First-principles data

## CrSeS (space group P-6m2)
r2SCAN+rVV10 results
average volume of chromium atoms by Bader partitioning: 9.5 Å3
average volume of selenium atoms by Bader partitioning: 24.1 Å3
average volume of sulfur atoms by Bader partitioning: 22.3 Å3

## AlCrTaO6 (space group P4_2nm, #102)
r2SCAN results
net magnetic moment μ: 0.2 μB/atom

## ZrFeCoGe2 (space group I-4m2)
r2SCAN results
Zr 4d contribution to N(EF) in states per eV per Zr atom: 0.51
Fe 3d contribution to N(EF) in states per eV per Fe atom: 0.63
Co 3d contribution to N(EF) in states per eV per Co atom: 0.64
Ge 4s contribution to N(EF) in states per eV per Ge atom: 0.013
Ge 4p contribution to N(EF) in states per eV per Ge atom: 0.10

## Ti2WPd (space group P4/mmm)
PBEsol results
direction-averaged resistivity scaling figure of merit (ρ0λ): 10.84 10⁻¹⁶ Ω m²
ρ0λ within the basal plane: 9.021 10⁻¹⁶ Ω m²
c-axis resistivity scaling figure of merit (ρ0λ): 18.13 10⁻¹⁶ Ω m²
Poisson's ratio (Hill): 0.336
polycrystalline longitudinal elastic wave velocity vl: 5.191 km s⁻¹
vt (polycrystal): 2.581 km s⁻¹

## La5AuGa2 (space group I4/mcm, #140)
r2SCAN results
closest Ga–Ga contact distance: 2.55 Å
dNN(La–Ga): 3.17 Å
dNN(La–Au): 3.30 Å

## Sr2Ni2Cu (space group R-3m)
r2SCAN+rVV10 results
ε″ (interband, 3 eV): 5.7
ε″ (interband, 5 eV): 2.7

## VIr2Zn (space group P4/mmm, #123)
r2SCAN results
magnitude of the Zn quadrupole coupling constant: 2.53 MHz
highest pure quadrupole resonance frequency of zinc: 0.758 MHz

## Ca2Zn4AlSi3 (space group P-4m2)
r2SCAN results
bulk modulus B: 75 GPa

## Na2ZnPbSn4 (space group P1, #1), temperature: 600, bands: hse06, carriers: holes, doping: 19
perturbation theory (r2SCAN) results
high-frequency dielectric constant ε∞ used in the AMSET calculation: 26.1

## rhombohedral LaAlO3, La antisite on the Al site (La_Al)
HSE06 results
(2+/0) transition level above the valence band: 1.06 eV
(2+/0) transition level below the conduction band: 4.37 eV

## (Y0.625Lu0.375)2O3 (space group Ia-3, #206), substitutionally disordered alloy
HSE06 results
bandgap calculated with spin–orbit coupling (SOC): 5.37 eV
theoretical minimum direct band gap: 5.56 eV
theoretical bowing parameter b of the energy gap: 0.14 eV
bowing parameter with spin-orbit coupling: 0.55 eV

## Al8SbAs7 (space group F-43m, #216), native As interstitial (As_i), growth conditions most conducive to defect formation
r2SCAN with HSE06 band edges results
formation energy E_f of the defect with charge 0 for a Fermi level at the top of the valence band: 3.94 eV
formation energy E_f of the defect with charge -1 for a Fermi level at the top of the valence band: 4.87 eV

## C10H13BrO4S (space group P-1, #2)
r2SCAN+rVV10 results
E_hull: 228 meV atom⁻¹
crystal binding energy relative to isolated atoms: 4.55 eV atom⁻¹
density: 1.84 g/cc

## Ga5P3Se3 (space group Pmm2, #25)
MACE-MPA-0 (machine-learned potential) results
average volume per atom: 23 Å³ per atom

## CaEu2OsO6 (space group P2_1/c, #14)
r2SCAN results
net magnetic moment μ: 1.0 μB/atom

## stannite CuZn2GaS4
r2SCAN results
lattice contribution to the thermal conductivity at room temperature, maximized over direction (Boltzmann equation, r2SCAN functional): 16.87 W m-1 K-1

## NiAs-type BaO (space group P6_3/mmc, #194), temp. 300 K
r2SCAN results
lattice thermal conductivity along the a axis within a single 100 nm grain: 3.5 W m-1 K-1
intragranular κ_lat along the b axis (grain size 100 nm): 3.5 W m-1 K-1
c-axis κph within one 100 nm crystallite: 4.1 W m-1 K-1

## Y8C4O3 (space group C2/m, #12)
r2SCAN results
second-order elastic constant C11: 241 GPa
second-order elastic constant C12: 64.5 GPa
second-order elastic constant C13: 66.9 GPa
second-order elastic constant C22: 225 GPa
second-order elastic constant C23: 66.6 GPa
second-order elastic constant C33: 238 GPa

## tin monoxide monolayer in contact with titanium (10-11)
r2SCAN+rVV10 results
energy per unit area to separate the interface into unrelaxed slabs: 1.780 J/m^2
monolayer–substrate separation: 2.386 Å
WF of the contact: 4.143 eV
ΔE_vac on adding the sheet: -0.234 eV

## Hf2TiRh9 (space group P4/mmm, #123)
r2SCAN results
electric field gradient Vzz at Ti: -0.21 ×10²¹ V/m²
quadrupole asymmetry parameter for titanium: 0.00
magnitude of the Ti quadrupole coupling constant: 1.24 MHz
highest pure quadrupole resonance frequency of titanium: 0.265 MHz

## La2ScPd2 (space group P4/mbm, #127)
r2SCAN results
remark: elastically unstable
second-order elastic constant C11: 65.2 GPa
second-order elastic constant C12: 78.6 GPa
second-order elastic constant C13: 58.7 GPa
second-order elastic constant C33: 90.2 GPa
second-order elastic constant C44: 19.9 GPa
second-order elastic constant C66: 12.1 GPa

## GaAlO3 (space group R3m, #160), 0.5 GPa
r2SCAN+D3(BJ) results
remark: doubtful: it relaxed to a cell whose proportions differ from the given one's by over 8%
average volume per atom: 10 Å³ per atom

## argyrodite-type Ag7TaS6 (space group Pc, #7), substitutional W on the Ta site (W_Ta), growth conditions most conducive to defect formation
r2SCAN with HSE06 band edges results
remark: further charges may be stable
formation energy ΔEf with the Fermi level at the center of the bandgap: 0.75 eV

## CrZr30TiO15N33 (space group P1)
r2SCAN results
theoretical minimum direct band gap: 0.83 eV

## Fe2CoNi (space group P4/mmm), -4.5% biaxial strain in the (110) plane
EAM (force field) results
remark: doubtful: it relaxed to a cell whose proportions differ from the given one's by over 8%
average volume per atom: 11 Å³ per atom

## Sc4CSe2 (space group Cmmm, #65)
r2SCAN results
reflectivity (450 nm): 28 %
reflectivity (550 nm): 29 %
reflectivity (633 nm): 33 %
reflectivity (650 nm): 35 %

## EuSi (space group Cmcm, #63)
r2SCAN results
μ_0M_s: 1.67 T
spin polarization of the density of states at the Fermi level: 77 %

## La2Pt2O7 (space group Fd-3m, #227)
HSE06 results
theoretical minimum direct band gap: 2.92 eV
bandgap calculated with spin–orbit coupling (SOC): 2.44 eV
theoretical smallest same-k valence-to-conduction gap with SOC: 2.60 eV

## Rh2CuZn3 (space group Cmmm, #65)
r2SCAN results
remark: metallic, and in good metals electrons carry most of the heat
K/μ: 2.37
longitudinal acoustic velocity: 5.22 km s⁻¹
transverse speed of sound: 2.71 km s⁻¹
average sound speed v_avg: 3.03 km s⁻¹
Debye temperature: 384 K
lower limit of lattice thermal conductivity: 1.1 W m-1 K-1

## Ca14Ac7P6NI28 (space group P3), site: Ac1
an estimate of Ce³⁺'s light (PBEsol ΔSCF and a learned potential's force constants, scaled to measurement) results
estimated Ce³⁺ 5d→4f emission energy: 1.94 eV

## MgIn2HfO6 (space group R3, #146)
r2SCAN results
second-order elastic constant C11: 294 GPa
second-order elastic constant C12: 141 GPa
second-order elastic constant C13: 104 GPa
second-order elastic constant C33: 236 GPa
second-order elastic constant C44: 71.2 GPa
second-order elastic constant C14: 11.3 GPa

## YMn2Al5 (space group I4/mmm, #139)
r2SCAN results
density of states at the Fermi energy: 0.31 per eV per atom